Calculated properties

Crystal, Space group, Case, Theory, Remark, Result, measured
C14H12ClNO2, P-1, -, r2SCAN+rVV10, -, shortest C–Cl distance 1.74 Å, -
AgNi4Zr, F-43m, -, r2SCAN, -, DOS at the Fermi level 0.61 per eV per atom, -
Au(001)/BaO(001), -, -, r2SCAN+rVV10 with HSE06 band edges, -, φ_Bn 2.51 eV, -
PuRu2Sn, Fm-3m, -, HSE06, -, calculated energy gap 0.00 eV, -
Fe10Mo2Y, Immm, -, r2SCAN+SOC, -, m_L(Y) with spins along the c direction -0.002 μ_B, -
CaBiO3, R3, at 300 K, r2SCAN, -, cubic anharmonic force as a percentage of the harmonic force at classical thermal displacements 19; four-phonon share of heat-carrying phonon scattering in per cent 6; Wigner coherence term as a percentage of total κ_L 9, -
CuF5Y, C2/c, -, r2SCAN, without LO-TO splitting, highest Γ-point phonon frequency 584 cm⁻¹, -
ordered Ge0.5Si0.5O2, I-4, -, r2SCAN, -, second-order elastic constant C16 -1.0 GPa, -
CrFeN4W2, P21/m, "gap: HSE06, wavelength: 248, period: 100, width: 30, height: 150", "r2SCAN, with independent particles", -, n_film(248 nm) 2.83; imaginary refractive index k of the film at 248 nm 1.76, -
orthorhombic-I zirconia, Pbca, "substitutional chromium impurity at the zirconium site, at the chemical potential limit most favorable to the defect", r2SCAN with HSE06 band edges, -, defect formation energy at the valence band maximum (q = +2) -0.72 eV; defect formation energy at the valence band maximum (q = 0) 1.60 eV; defect formation energy at the valence band maximum (q = -1) 3.74 eV; defect formation energy at the valence band maximum (q = -2) 8.24 eV, -
ordered Cr2Ga0.5Al0.5C, P-6m2, -, r2SCAN, -, total magnetic moment per atom 0.00 μB per atom, -
Cs2PdBiSb, Amm2, 1 + 1 superlattice, SG4, -, mean atomic volume 38.9 Å3/atom, -
Mg(0001) (P63/mmc) on top of CoF2(101) (P42/mnm), -, -, r2SCAN+rVV10, this method failed a lab check: work of separation, work of interfacial separation 1.56 J/m2, -
L12 lanthanum tristannide, Pm-3m, -, r2SCAN, -, E_f -0.56 eV atom⁻¹, "formation enthalpy -243 kJ/mol, or -0.629 eV per atom (by direct calorimetry)"
NaO4RhZr, Imma, "substitutional fluorine impurity at the oxygen site, 8i, frac. coords. 0.21 0.25 0.0, growth conditions minimizing the defect's E_form", r2SCAN with HSE06 band edges, further charges may be stable, defect formation energy at the valence band maximum (q = +1) -0.03 eV, -
Rb2CuPu3O12, P-1, -, r2SCAN+U, -, volume magnetization μ_0M 0.11 T, -